compound  space group  system  functional  volume [Å³/atom]  lab value
CaCd2O3 (calcium cadmium oxide)  P-3m1  -  r2SCAN meta-GGA  13.2  -
HoPd2Si2 (holmium palladium silicide)  I4/mmm  -  r2SCAN meta-GGA  16.8  volume = 17.34 Å³/atom (diffraction)
Pd3Te3Se  Cm  -  rVV10  23.8  -
In2SbAs  P4/mmm  3 + 3 superlattice  MACE-MPA-0 (machine-learned potential)  26.1  -
Ba2Sr intermetallic  Immm  -  r2SCAN meta-GGA  63.5  -
BaSr2Zn  P4mm  -  r2SCAN meta-GGA  44.3  -
Ni3Pd2In8 intermetallic  Cmmm  -  r2SCAN meta-GGA  19.1  -
C3H12AlN  R3m  at 1 GPa  HSE06+D3  8.6  -